Simulation summary

Task: estimate the HSE06@PBE result for cubic BAs in F-43m.
Answer: calculated E_g 1.8 eV
In experiments on BAs (F-43m), the band gap is 1.82 eV (zincblende).

Task: estimate the DFT-HSE06 result for orthorhombic calcium metagermanate perovskite.
Answer: calculated E_g 3.9 eV

Q: What does HSE06+D3 give for LuOI (lutetium oxide iodide) in P4/nmm, No. 129?
A: The calculated E_g is 4.2 eV.

Task: estimate the DFT-HSE06 result for NaLiBa2F6 in P21/c, No. 14.
Answer: calculated E_g 9.0 eV

Task: estimate the DFT (LDA) result for zinc-blende ZnSe in F-43m, No. 216.
Answer: calculated E_g 1.4 eV
When it is measured, the band gap is 2.58 eV (298 K, direct).

Q: What does optB86b-vdW give for HoYSc2O6 in Amm2, No. 38 (remark: 4f levels left out)?
A: The calculated E_g is 2.2 eV.

Task: estimate the GW (G0W0@PBEsol) result for antifluorite dilithium selenide ((001) biaxial strain, ε_∥ = +1.5%, ε_⊥ = 0).
Answer: calculated E_g 4.3 eV

Task: estimate the DFT (LDA) result for breithauptite (NiSb) in P63/mmc (at 20 GPa).
Answer: calculated E_g 0.0 eV

Task: estimate the DFT-r2SCAN result for Ni3In2 in Pmma, No. 51.
Answer: calculated E_g 0.0 eV

Q: What does DFT-HSE06 give for K2Si2O5 (dipotassium disilicate) in Cccm, No. 66?
A: The calculated E_g is 6.0 eV.

Task: estimate the DFT-r2SCAN result for EuSeO3 in P21/m, No. 11.
Answer: calculated E_g 0.0 eV

Task: estimate the DFT-HSE06 result for NaLa2TaO6 in P21/c.
Answer: calculated E_g 5.7 eV

Q: What does DFT-r2SCAN give for CaHgSn6 in Fm-3m, No. 225?
A: The calculated E_g is 0.0 eV.

Task: estimate the DFT-r2SCAN result for CsCl-type silver monobromide in Pm-3m, No. 221.
Answer: calculated E_g 0.7 eV
Experimentally, AgBr (Fm-3m) has a band gap of 2.5 eV (powder, UV-vis diffuse reflectance).

Task: estimate the DFT-PBE result for Heusler Mn2VAl in Fm-3m.
Answer: calculated E_g 0.0 eV

Task: estimate the r2SCAN+rVV10 result for CsMgCl3 (caesium magnesium chloride) in R-3m, No. 166.
Answer: calculated E_g 5.9 eV
In the lab, CsMgCl3 (P63/mmc) shows a band gap of 8.5 eV.